First-principles data

r²SCAN+rVV10 with HSE06 band edges predicts that cubic aluminum phosphide (110) on a rhombohedral molybdenum disulfide (0001) substrate has a valence offset (film less substrate) of -0.601 eV and a conduction offset (film less substrate) of 0.253 eV.

a hybrid's calculation of manganese's light (HSE06 ΔSCF on r²SCAN+U's structure, scaled to measurement) gives BaMgF$_4$ (Cmcm, no. 63) an energy of Mn²⁺'s emission of 1.884 eV.

dielectric-dependent PBE0 predicts that Al$_{0.8}$Lu$_{0.2}$O$_{1.5}$ on a gallium nitride substrate (remark: a learned potential made the glass) has a computed insulator gap of 6.896 eV.

r²SCAN+rVV10 gives RbInS$_2$ (I4/mcm, no. 140) (at 300 K) a lattice thermal conductivity of 3.4 W/(m K), an isotopically pure lattice thermal conductivity of 3.4 W/(m K), a lattice thermal conductivity in 100 nm grains of 2.5 W/(m K), a lattice thermal diffusivity of 2.4 mm²/s, an isochoric heat capacity of 1.45 MJ/(m³ K) and a heat capacity weighted anharmonic linewidth percent of frequency of 3.0.

r2SCAN meta-GGA predicts that Zr$_6$PdIn (I4/mmm, no. 139) has a states at the Fermi level of 0.73 per eV per atom.

r2SCAN meta-GGA gives NaAc(CN$_2$)$_2$ (I422, no. 97) an electrons per atom (filled shells, N 2p) of 3.8 and a band centre from the valence band top (filled shells, N 2p) of -2.85 eV.

When TlSbP2S6 (P21) is measured, the band gap is 2.34 eV (powder, diffuse reflectance). r²SCAN+rVV10 gives TlSbP$_2$S$_6$ (P2$_1$, no. 4) a computed least direct gap of 2.20 eV and a computed band gap with spin-orbit coupling of 2.08 eV.

r2SCAN meta-GGA gives K3ErSb2O6 (P-3m1) an electron density of states mass of 1.2 m_e, an effective density of conduction states at 300 K of 3.2e+19 per cm³, a distance to the next conduction band of 1.12 eV, a hole mass of 1.3 m_e, a hole density of states mass of 1.3 m_e and an effective density of valence states at 300 K of 3.5e+19 per cm³.

phonons alone in r²SCAN, at 300 K gives La$_3$MgO (Pm$\bar{3}$m, no. 221) a mean free path of electrons at 300 K in r2SCAN, with any correction for spin-orbit coupling of 5.4 nm and a phonon-limited resistivity at 300 K of 26.01 μΩ cm.

r2SCAN meta-GGA predicts that Ni$_2$S$_3$ (R$\bar{3}$c, no. 167) has a net magnetic moment of 0.00 μB per atom.

r2SCAN meta-GGA predicts that La2Ge3 (P-1) has an electrons per atom (filled shells, Ge 4p) of 2.7 and a band centre from the Fermi level (filled shells, Ge 4p) of -2.40 eV.

In the lab, ZnS (phase not stated) shows a band gap of 3.8 eV (n-type). GW (G0W0 from r²SCAN) gives 15R-ZnS (R3m) a computed band gap of 3.75 eV.